First-principles data

We ran HSE06+BSE on C5H12O4 in I-4 (at 8 GPa) and found that its binding energy E_b of the lowest-energy direct exciton is 1.097 eV, its photon energy of the first optically allowed exciton resonance is 6.214 eV and its real part of the complex refractive index at 589 nm with excitonic effects is 1.718.

When VWSi2C4 in P3m1, No. 156 is calculated with RPA@r²SCAN, the formation energy is 0.10 eV/atom.

When the (110) surface plane of betaII-Li2MnSiO4 (outermost layer Mn, subsurface O, from the bulk band edges) is calculated with DFT-HSE06, the surface electron affinity (EA) is 0.50 eV.

When the (010) surface plane of YScGe2 in Pmc21, No. 26 (16.7 Å thick film) is calculated with r²SCAN+D3(BJ)-ATM, the computed energy band gap is 0.00 eV.

When KSmSe4 in P4/nbm, No. 125 is calculated with r²SCAN+rVV10 (remark: 4f levels left out), the E_hull is 0.0 meV/atom and the crystal density is 5.16 g/cc.

We ran DFT-r2SCAN on Ba6MgCu2 in Immm and found that its average Bader volume of Ba is 41.4 Å^3, its average Bader volume of Mg is 61.1 Å^3 and its average Bader volume of Cu is 38.5 Å^3.

We ran DFT-r2SCAN on Y2GeP in Cmcm, No. 63 and found that its real relative permittivity (n² − k²) at 633 nm is 5.7 and its ε″(633 nm) is 11.

When LiBiUS4 in Imma, No. 74 is calculated with r²SCAN+rVV10 shifted to the HSE06 gap, the computed E_onset − E_g is 0.20 eV, the direct-transition absorption onset at α = 10 × 10⁴ cm⁻¹ is 3.04 eV, the direct contribution to the absorption coefficient at 589 nm is 0.00 per μm and the ideal PCE at 0.5 μm absorber thickness (direct transitions only) is 9.1 %.

When CsK2CeCl6 in R3, No. 146 is calculated with DFT-PBEsol, the V/N is 36.2 A^3/atom.

We ran DFT-r2SCAN on Zr2Ti3Ir in P63/mmc, No. 194 and found that its absorptive part ε_2 of the interband dielectric function averaged from 800 to 2500 nm is 58.

When LaNi4Sb2 in P42/mnm is calculated with DFT-r2SCAN, the density of states at the Fermi level is 0.80 per eV per atom.

We ran DFT-r2SCAN on AgZn7Al4 in P-3m1, No. 164 and found that its imaginary part of the interband dielectric function at 3 eV is 13 and its imaginary part of the interband dielectric function at 5 eV is 1.8.

As measured, unstrained SeO2 (P42/mbc) has a volume of 14.75 Å³/atom (286 K, diffraction). When α-SeO2 (uniaxial [100] strain of -2.4%) is calculated with r²SCAN+D3(BJ), the V/N is 14.4 A^3/atom.

We ran DFT-r2SCAN on La2YGa2 in P4/mbm, No. 127 and found that its electric field gradient (EFG) V_zz at gallium nuclei is -2.09 ×10²¹ V/m², its η_Q(Ga) is 0.53, its size of the Ga NMR quadrupolar coupling C_Q is 8.65 MHz and its highest nuclear quadrupole resonance frequency of gallium is 4.52 MHz.

We ran DFT-r2SCAN on Y6PtSe5 in C2/m (remark: metallic, and in good metals electrons carry most of the heat) and found that its bulk/shear modulus ratio is 1.49, its longitudinal sound velocity v_L is 4.45 km s⁻¹, its shear-wave speed c_s is 2.65 km s⁻¹, its mean sound velocity v_m is 2.93 km s⁻¹, its Debye temperature θ_D is 301 K and its κ_L,min is 0.64 W/m·K.

We ran r²SCAN+rVV10 on TiSnS3 in Pnma, No. 62 and found that its hole effective mass along a is 0.41 m_0, its hole eff. mass (b direction) is 0.65 m_0 and its hole effective mass along [001] is 1.0 m_0.

We ran DFT-r2SCAN on the (101) surface plane of ordered CuGa0.5Al0.5Se2 in I-4, No. 82 (outermost layer Se, subsurface Ga, Se and Al and, on the other side, outermost layer Cu, subsurface Se, Cu, Se and Al) and found that its average surface energy is 0.45 J/m² and its mean tensile surface stress τ (in-plane average) is 0.1 N/m.

When Ca2Ag6Al3 in R-3c, No. 167 is calculated with DFT-r2SCAN, the electric field gradient (EFG) V_zz at calcium nuclei is 0.91 ×10²¹ V/m², the η_Q(Ca) is 0.00, the size of the Ca NMR quadrupolar coupling C_Q is 0.903 MHz, the highest nuclear quadrupole resonance frequency of calcium is 0.193 MHz, the electric field gradient (EFG) V_zz at silver nuclei is 8.95 ×10²¹ V/m² and the η_Q(Ag) is 0.74.

When a missing Si atom (V_Si) in SiC in P3m1, No. 156 (1b site (1/3, 2/3, 0.2)) is calculated with r²SCAN with HSE06 band edges, the ZPL position for hole capture by a center of charge +1 is 1.37 eV, the relaxation energy E_rel (hole capture, initial charge +1) is 0.29 eV, the ⟨ħω⟩ (h⁺ capture, initial q = +1) is 94 meV, the Huang–Rhys factor S (lower bound, hole capture, q = +1) is 3.1, the classical activation barrier to radiationless hole capture at a centre of charge +1 is 0.99 eV and the vertical emission energy for radiative hole capture by the +1 state is 1.08 eV.

When Ga2Te3 in Cc is calculated with r²SCAN+rVV10 and r²SCAN (remark: signs depend on the cell's orientation), the piezoelectric strain coefficient d31 is -0.6 pC/N, the piezoelectric strain coefficient d32 is -1.4 pC/N, the piezoelectric strain coefficient d33 is -0.3 pC/N and the piezoelectric strain coefficient d35 is -0.1 pC/N.

When Cs2PdSe8 in I41/acd, No. 142 is calculated with r²SCAN + SOC, the valence-band spin-splitting energy is 0.00 meV, the valence-band spin-splitting coefficient α is 0.00 eV Å, the spin splitting of the conduction band is 0.00 meV and the conduction-band spin-splitting constant α is 0.00 eV Å.

We ran DFT-r2SCAN on amorphous Hf37Ta30Si27Nb6 oxide (remark: a learned potential made the glass) and found that its ε_s is 13.642.

When AgCuF6 in R-3, No. 148 is calculated with DFT-r2SCAN, the formation energy is -1.41 eV/atom.

We ran DFT-r2SCAN on Y2ScAu in Imm2 and found that its formation energy is -0.44 eV/atom.

When Y6MoO12 in R-3, No. 148 is calculated with the Bethe-Salpeter equation (on r²SCAN's bands), the BSE-calculated electron–hole binding energy of the lowest-lying spin-singlet exciton is 1.050 eV, the ΔE_ST is 244.1 meV, the first bright exciton's oscillator strength in its most strongly absorbed polarisation is 0.3 per nm³, the total oscillator strength density of the lowest-lying bright exciton is 0.17 per nm³, the energy spacing from the lowest singlet exciton (S_1) to the first nondark one is 293 meV and the energy offset ΔE of the lowest optically bright exciton from the lowest singlet state is 478 meV.

We ran r²SCAN+rVV10 with HSE06 band edges on a film of SrF2 (110) (Fm-3m) on NaYS2 (10-14) (R-3m), lattice match 2 and found that its valence band offset (SrF2 relative to NaYS2) is -4.95 eV and its conduction band offset (SrF2 relative to NaYS2) is 0.943 eV.

We ran DFT-r2SCAN on La4ON3 in Cmmm, No. 65 (remark: metallic, and in good metals electrons carry most of the heat) and found that its bulk/shear modulus ratio is 1.88, its longitudinal sound velocity v_L is 5.69 km s⁻¹, its shear-wave speed c_s is 3.17 km s⁻¹, its mean sound velocity v_m is 3.53 km s⁻¹, its Debye temperature θ_D is 400 K and its κ_L,min is 0.97 W/m·K.

When the (110) surface plane of Sr2Zr3O8 in C2/m, No. 12 (5.6 Å thick film) is calculated with DFT-HSE06, the surface electron affinity (EA) is 1.57 eV.

When Zr2Rh in Pnma, No. 62 is calculated with DFT-r2SCAN, the Zr 4d contribution to N(E_F) in states per eV per Zr atom is 0.80 and the Rh 4d contribution to N(E_F) in states per eV per Rh atom is 0.29.

We ran DFT-r2SCAN on Li2TlSb in Fm-3m, No. 225 and found that its V/N is 21.9 A^3/atom.

We ran r²SCAN+rVV10 on Tl2Cu2AuBr6 in P-1, No. 2 and found that its E_hull is 76 meV/atom, its cohesive energy (E_coh) is 2.84 eV/atom, its crystal density is 6.74 g/cc and its ΔE_f with SOC is -0.466 eV/atom.

We ran r²SCAN + SOC on n-type carriers in K2ZnSi2O6 in C2221, No. 20 and found that its peak relaxation-time-normalized power factor at room temperature is 2.8 ×10¹⁰ W/(m K² s), its peak relaxation-time-normalized power factor at 600 K is 7.9 ×10¹⁰ W/(m K² s) and its peak relaxation-time-normalized power factor at 900 K is 15 ×10¹⁰ W/(m K² s).